Within r2SCAN, molybdenum diarsenide in Cmc21, no. 36 (at a pressure of 3 GPa) is found to have a density of states within about 0.2 eV of the Fermi energy of 0.168 states/eV per atom.

Within PBEsol, ZnRuAs (zinc ruthenium arsenide) in P4/nmm, no. 129 is found to have a density of states within about 0.2 eV of the Fermi energy of 0.448 states/eV per atom, an isotropic shear modulus μ (Hill approximation) of 61.65 GPa, a VRH Young's modulus of 161.8 GPa, a c11 of 238.5 GPa, a c12 of 96.97 GPa and a c13 of 90.76 GPa.

NaCl-type gallium telluride (+1.5% strain along the [001] axis, no transverse cell relaxation) was studied in HSE06, where its density of states within about 0.2 eV of the Fermi energy equals 0.396 states/eV per atom, its average Fermi velocity equals 11.29 10⁵ m/s, its energy relative to the unstrained structure equals 0.538 meV/atom and its tension-positive uniaxial stress equals 0.342 GPa.

intermetallic CoCu in Pm-3m, no. 221 was studied in PBEsol+SOC, where its density of states within about 0.2 eV of the Fermi energy equals 0.877 states/eV per atom, its maximum atom-resolved spin moment equals 1.402 Bohr magnetons and its magnitude of the largest atomic orbital magnetic moment equals 0.087 Bohr magnetons.

Within r2SCAN, a thin film exposing the (100) face of intermetallic MgLa2Ga2 (slab thickness of about 8 Å, indexed in the ordered cell, Ga atoms nearest the surface replaced with Si) is found to have a density of states within about 0.2 eV of the Fermi energy of 0.632 states/eV per atom.

Y2ZnAl in Amm2 was studied in SCAN, where its density of states within about 0.2 eV of the Fermi energy equals 0.941 states/eV per atom and its average Fermi velocity equals 2.816 10⁵ m/s.

Within WC, In3NAs2 in P3m1 (-1.5% uniaxial strain along [0001]) is found to have a density of states within about 0.2 eV of the Fermi energy of 0.127 states/eV per atom.

holmium nickel borocarbide in I4/mmm, no. 139 was studied in PBEsol+SOC, where its density of states within about 0.2 eV of the Fermi energy equals 0.989 states/eV per atom, its maximum atom-resolved spin moment equals 3.502 Bohr magnetons and its magnitude of the largest atomic orbital magnetic moment equals 3.717 Bohr magnetons.

Within PBEsol, intermetallic MnCo3 in P63/mmc, no. 194 (remark: doubtful: it relaxed to a cell whose proportions differ from the given one's by over 8%) is found to have a density of states within about 0.2 eV of the Fermi energy of 1.296 states/eV per atom, a DOS spin polarization near E_F of -39.73 % and a maximum atom-resolved spin moment of 2.027 Bohr magnetons. When Co0.75Mn0.25 (alloy, Fm-3m) is measured, the ordered moment is 0.6 μB (for Co, average moment).

Within BLYP, Ba2HfNbO6 (barium hafnium niobium oxide) in Fm-3m, no. 225 is found to have a density of states within about 0.2 eV of the Fermi energy of 0.240 states/eV per atom.

Within PBEsol, intermetallic MoAu3 in Pmmn, no. 59 is found to have a density of states within about 0.2 eV of the Fermi energy of 0.993 states/eV per atom, a DOS spin polarization near E_F of 50.26 %, an isotropic shear modulus μ (Hill approximation) of 59.87 GPa, a VRH Young's modulus of 163.4 GPa, a maximum atom-resolved spin moment of 0.707 Bohr magnetons and a Poisson's ratio (Hill) of 0.365.

AsIn4P2Te in Cmmm, no. 65 was studied in rev-vdW-DF2, where its density of states within about 0.2 eV of the Fermi energy equals 0.445 states/eV per atom.

NbCo4Al in F-43m was studied in SG4, where its density of states within about 0.2 eV of the Fermi energy equals 1.226 states/eV per atom, its isotropic shear modulus μ (Hill approximation) equals 102.0 GPa, its VRH Young's modulus equals 268.1 GPa, its c11 equals 349.4 GPa, its c12 equals 185.0 GPa and its c44 equals 117.9 GPa.

Within r2SCAN+rVV10, Li3ScAs2 in P-3m1 is found to have a density of states within about 0.2 eV of the Fermi energy of 0.032 states/eV per atom.

intermetallic Co3Pd2Fe3 in P3m1, no. 156 was studied in HSE03, where its density of states within about 0.2 eV of the Fermi energy equals 0.437 states/eV per atom, its DOS spin polarization near E_F equals -48.43 % and its maximum atom-resolved spin moment equals 3.306 Bohr magnetons.

Within r2SCAN, intermetallic Mg6ZrSn in Amm2, no. 38 (remark: doubtful) is found to have a density of states within about 0.2 eV of the Fermi energy of 0.565 states/eV per atom.

Within r2SCAN, C3Mn4O in R-3m, no. 166 is found to have a density of states within about 0.2 eV of the Fermi energy of 0.359 states/eV per atom, a DOS spin polarization near E_F of 3.10 % and a maximum atom-resolved spin moment of 3.204 Bohr magnetons.

ordered Ge1.5Si1.5C2 in R3m, no. 160 (at a pressure of 2 GPa) was studied in r2SCAN, where its density of states within about 0.2 eV of the Fermi energy equals 0.197 states/eV per atom.

Within AM05, NiP3Si2 in Imm2, no. 44 (+3% strain along the [100] axis, no transverse cell relaxation) is found to have a density of states within about 0.2 eV of the Fermi energy of 0.284 states/eV per atom.

trigonal barium disilicide in P-3m1, no. 164 (uniaxial strain ε = -1.6% along [11-20]) was studied in vdW-DF3-opt1, where its density of states within about 0.2 eV of the Fermi energy equals 0.321 states/eV per atom and its average Fermi velocity equals 5.645 10⁵ m/s.

Within r2SCAN, HgSc2Zr in P4/mmm (on the lattice of MgSc2Zr) is found to have a density of states within about 0.2 eV of the Fermi energy of 1.041 states/eV per atom and an average Fermi velocity of 2.501 10⁵ m/s.

Zr2PdSi2 (zirconium palladium silicide) in Immm, no. 71 (at a pressure of 4.5 GPa) was studied in LDA, where its density of states within about 0.2 eV of the Fermi energy equals 0.628 states/eV per atom.

intermetallic V2Co in I4/mcm, no. 140 was studied in optB88-vdW, where its density of states within about 0.2 eV of the Fermi energy equals 1.160 states/eV per atom.

Within rev-vdW-DF2, S2Se2TiZr in C2/m, no. 12 is found to have a density of states within about 0.2 eV of the Fermi energy of 0.147 states/eV per atom.